{"compound": "K₂CuP₄O₁₂", "space_group": "#9", "method": "r²SCAN", "shear modulus [GPa]": 23, "Young's modulus [GPa]": 58}
{"compound": "Zr₂Zn₂Al", "space_group": "#65", "method": "r²SCAN", "shear modulus [GPa]": 70, "Young's modulus [GPa]": 175}
{"compound": "LaGa₃", "space_group": "#12", "method": "r²SCAN", "shear modulus [GPa]": 51.5, "Young's modulus [GPa]": 125, "Poisson ratio": 0.22, "density [g/cm³]": 6.71, "hydrostatic bulk modulus [GPa]": 73.0, "universal anisotropy index": 0.40}
{"compound": "Ca3CdO4", "space_group": "Pm-3m", "method": "r²SCAN", "shear modulus [GPa]": 76, "Young's modulus [GPa]": 189}
{"compound": "SrLaBi₂S₆", "space_group": "#14", "method": "r2SCAN+rVV10", "shear modulus [GPa]": 26.0, "Young's modulus [GPa]": 67.1, "Poisson ratio": 0.29, "density [g/cm³]": 5.60, "hydrostatic bulk modulus [GPa]": 53.0, "universal anisotropy index": 0.74}
{"compound": "Rh₃Si", "space_group": "#140", "method": "r²SCAN", "shear modulus [GPa]": 88.8, "Young's modulus [GPa]": 238, "Poisson ratio": 0.34, "density [g/cm³]": 10.5, "hydrostatic bulk modulus [GPa]": 250}
{"compound": "SrCu₂GeS₄", "space_group": "#154", "method": "r²SCAN", "shear modulus [GPa]": 33.0, "Young's modulus [GPa]": 84.6, "Poisson ratio": 0.28, "density [g/cm³]": 4.17, "hydrostatic bulk modulus [GPa]": 64.7, "universal anisotropy index": 0.01, "experiment": "SrCu2GeS4 (trigonal): density 4 g/cm³ (experimental density)"}
{"compound": "Ca₅Al₂Sb₆", "space_group": "#55", "method": "r2SCAN+rVV10", "shear modulus [GPa]": 27.7, "Young's modulus [GPa]": 68.9, "Poisson ratio": 0.24, "density [g/cm³]": 4.35, "hydrostatic bulk modulus [GPa]": 44.4, "universal anisotropy index": 0.14, "experiment": "shear modulus 24.8 GPa (polycrystal, 300 K, ultrasonic sound velocities), density 4.26 g/cm³ (Ca5Ga2As6 type, single crystal, directly measured density, not X-ray), bulk modulus 39.4 GPa (speed of sound)"}
{"compound": "TiTeSe₄", "space_group": "#74", "method": "r2SCAN+rVV10", "shear modulus [GPa]": 23.3, "Young's modulus [GPa]": 57.9, "Poisson ratio": 0.24, "density [g/cm³]": 5.28, "hydrostatic bulk modulus [GPa]": 37.2, "universal anisotropy index": 0.56}
{"compound": "C14H11DyN2O11", "space_group": "P-1", "method": "r2SCAN+rVV10", "shear modulus [GPa]": 14.5, "Young's modulus [GPa]": 37.3, "Poisson ratio": 0.29, "density [g/cm³]": 2.41, "hydrostatic bulk modulus [GPa]": 23.3, "universal anisotropy index": 3.1}
{"compound": "HfTiCSb", "space_group": "#186", "method": "r²SCAN", "shear modulus [GPa]": 55.2, "Young's modulus [GPa]": 147, "Poisson ratio": 0.33, "density [g/cm³]": 9.26, "hydrostatic bulk modulus [GPa]": 149, "universal anisotropy index": 2.8}
{"compound": "Mg₂ZrSn", "space_group": "#123", "method": "r²SCAN", "shear modulus [GPa]": 52.9, "Young's modulus [GPa]": 128, "Poisson ratio": 0.21, "density [g/cm³]": 5.06, "hydrostatic bulk modulus [GPa]": 73.2, "universal anisotropy index": 0.17}
{"compound": "RhPt₂Bi₄", "space_group": "#12", "method": "r²SCAN", "shear modulus [GPa]": 34.5, "Young's modulus [GPa]": 91.6, "Poisson ratio": 0.33, "density [g/cm³]": 13, "hydrostatic bulk modulus [GPa]": 87.9, "universal anisotropy index": 0.68}
{"compound": "Nb₂Rh₅Al", "space_group": "#55", "method": "r²SCAN", "shear modulus [GPa]": 111, "Young's modulus [GPa]": 290, "Poisson ratio": 0.30, "density [g/cm³]": 10.4, "hydrostatic bulk modulus [GPa]": 247, "universal anisotropy index": 0.26}
{"compound": "PoTe3O12", "space_group": "R-3", "method": "r²SCAN", "shear modulus [GPa]": 99, "Young's modulus [GPa]": 222}
{"compound": "NiSc₂N₂", "space_group": "#139", "method": "r²SCAN", "shear modulus [GPa]": 117, "Young's modulus [GPa]": 291, "Poisson ratio": 0.24, "density [g/cm³]": 5.01, "hydrostatic bulk modulus [GPa]": 188, "universal anisotropy index": 0.31}
{"compound": "Sr₂Rh₂Al₃", "space_group": "#12", "method": "r²SCAN", "shear modulus [GPa]": 35.4, "Young's modulus [GPa]": 90.8, "Poisson ratio": 0.28, "density [g/cm³]": 5.02, "hydrostatic bulk modulus [GPa]": 67.7, "universal anisotropy index": 1.3}
{"compound": "VPt₆Au", "space_group": "#123", "method": "r²SCAN", "shear modulus [GPa]": 76.3, "Young's modulus [GPa]": 207, "Poisson ratio": 0.36, "density [g/cm³]": 19.3, "hydrostatic bulk modulus [GPa]": 244, "universal anisotropy index": 0.26}
{"compound": "Ca₆N₃IBr₂", "space_group": "#164", "method": "r²SCAN", "shear modulus [GPa]": 39.0, "Young's modulus [GPa]": 95.8, "Poisson ratio": 0.23, "density [g/cm³]": 3.72, "hydrostatic bulk modulus [GPa]": 58.6, "universal anisotropy index": 0.20}
{"compound": "HfRh6As4", "space_group": "P-6m2", "method": "r²SCAN", "shear modulus [GPa]": 51.5, "Young's modulus [GPa]": 142, "Poisson ratio": 0.38, "density [g/cm³]": 10.8, "hydrostatic bulk modulus [GPa]": 197, "universal anisotropy index": 0.19}
{"compound": "PbPr2Si2Se8", "space_group": "Cc", "method": "r²SCAN", "shear modulus [GPa]": 14, "Young's modulus [GPa]": 38}
{"compound": "LaCo2B2", "space_group": "I4/mmm", "method": "r²SCAN", "shear modulus [GPa]": 87.4, "Young's modulus [GPa]": 218, "Poisson ratio": 0.25, "density [g/cm³]": 7.01, "hydrostatic bulk modulus [GPa]": 141, "universal anisotropy index": 0.48}
{"compound": "Ba2CuAu3", "space_group": "Fmmm", "method": "r²SCAN", "shear modulus [GPa]": 20.2, "Young's modulus [GPa]": 53.4, "Poisson ratio": 0.32, "density [g/cm³]": 9.35, "hydrostatic bulk modulus [GPa]": 47.6, "universal anisotropy index": 0.27}
{"compound": "CuMn₅Se₈", "space_group": "#216", "method": "r²SCAN", "shear modulus [GPa]": 19.4, "Young's modulus [GPa]": 53.2, "Poisson ratio": 0.37, "density [g/cm³]": 5.38, "hydrostatic bulk modulus [GPa]": 68.5, "universal anisotropy index": 1.3}
{"compound": "Ti₆PdIn", "space_group": "#200", "method": "r²SCAN", "shear modulus [GPa]": 55.1, "Young's modulus [GPa]": 143, "Poisson ratio": 0.30, "density [g/cm³]": 6.21, "hydrostatic bulk modulus [GPa]": 119, "universal anisotropy index": 0.09}
{"compound": "potassium electro-sodalite (K₄Al₃Si₃O₁₂)", "method": "r²SCAN", "shear modulus [GPa]": 35.0, "Young's modulus [GPa]": 86.5, "Poisson ratio": 0.24, "density [g/cm³]": 2.14, "hydrostatic bulk modulus [GPa]": 54.5, "universal anisotropy index": 0.16}
{"compound": "Ti₄AlBi₂", "space_group": "#140", "method": "r²SCAN", "shear modulus [GPa]": 51.3, "Young's modulus [GPa]": 128, "Poisson ratio": 0.25, "density [g/cm³]": 7.40, "hydrostatic bulk modulus [GPa]": 83.2, "universal anisotropy index": 0.04}
{"compound": "Y₄NiTe₂Se", "space_group": "#10", "method": "r2SCAN+rVV10", "shear modulus [GPa]": 36.3, "Young's modulus [GPa]": 92.1, "Poisson ratio": 0.27, "density [g/cm³]": 5.95, "hydrostatic bulk modulus [GPa]": 66.6, "universal anisotropy index": 0.67}
{"compound": "Ca2VN3", "space_group": "C2/c", "method": "r²SCAN", "shear modulus [GPa]": 55.2, "Young's modulus [GPa]": 141, "Poisson ratio": 0.27, "density [g/cm³]": 3.43, "hydrostatic bulk modulus [GPa]": 101, "universal anisotropy index": 0.54}
{"compound": "ScMgCuGa", "space_group": "#216", "method": "r²SCAN", "shear modulus [GPa]": 46.5, "Young's modulus [GPa]": 117, "Poisson ratio": 0.26, "density [g/cm³]": 4.97, "hydrostatic bulk modulus [GPa]": 82.0, "universal anisotropy index": 1.5}
{"compound": "MgNi₂SbO₆", "space_group": "#146", "method": "r2SCAN+U", "shear modulus [GPa]": 34.4, "Young's modulus [GPa]": 96.8, "Poisson ratio": 0.41, "density [g/cm³]": 5.79, "hydrostatic bulk modulus [GPa]": 175, "universal anisotropy index": 15}
{"compound": "BaCu₂V₂O₈", "space_group": "#122", "method": "r2SCAN+U", "shear modulus [GPa]": 39, "Young's modulus [GPa]": 98}